At the HSE06+D3 level, PbCd(BO3)2 (R-3) shows a computed electronic band gap of 3.1 eV.

At the PBEsol level, CdPb (P4/mmm) shows a B_0 of 51 GPa.

According to HSE06, Bi2SiO5 (Aem2) has a computed minimum direct band gap of 3.70 eV.

According to PBEsol, half-Heusler MgPtSb has an elastic tensor component C44 of 40.86 GPa, a ν_VRH of 0.336, a speed of sound (longitudinal, polycrystalline) of 4.089 km s⁻¹, a v_t (polycrystal) of 2.034 km s⁻¹ and a Debye characteristic temperature from elastic data of 248.0 K.

Measurements on Pd3In (I4/mmm) find a formation enthalpy of -212.6 kJ/mol (powder, 320 K, liquid-tin solution calorimetry). According to r²SCAN, Pd3In (Pm-3m) has a heat of formation of -0.5 eV atom⁻¹.

At the r²SCAN level, Hf2ZrTaN4 (I-4m2) shows a B_0 of 293 GPa.

At the PET-OMAD-S (machine-learned potential) level, In4P3Bi (P-43m) shows a Hill-averaged shear modulus G_H of 23.24 GPa, a polycrystalline Young's modulus (Hill) of 60.94 GPa, an elastic tensor component C11 of 74.25 GPa, an elastic tensor component C12 of 43.55 GPa, an elastic tensor component C44 of 30.69 GPa and a ν_VRH of 0.311.

At the PBEsol level, NaTl-type LiZn (Fd-3m) (remark: without LO-TO splitting) shows a highest-frequency Γ mode without LO–TO splitting of 412 cm-1.

At the LDA level, a neutral P-on-As antisite in In2AlP2As (P-3m1) (supercell of 24 atoms) shows a mean radial shift ⟨Δr⟩ of the defect's first neighbours (negative if inward) of -0.056 Å and a largest displacement magnitude among host-lattice atoms of 0.057 Å.

At the GLLB-SC level, SrPbAsBr (Pmm2) shows a computed smallest direct gap of 2.026 eV.

At the the learned potential PET-OMATPES (at r2SCAN+rVV10's structures) level, CsCl-type TiBe shows a formation energy calculated with a machine-learned force field (MLFF) of -0.173 eV atom⁻¹, a MLIP energy relative to the mixture of competing phases of other compositions of 23 meV per atom and a pressure predicted by a machine-learning interatomic potential for the DFT-relaxed cell of 0.8 GPa.

At the PBE level, YbAuZn (P63/mmc) shows a ρ_calc of 11.21 g/cm^3, an energy relative to competing phases of 22 meV per atom, a cohesive energy (E_coh) of 2.59 eV atom⁻¹ and a density of states at the Fermi level of 0.74 per eV per atom.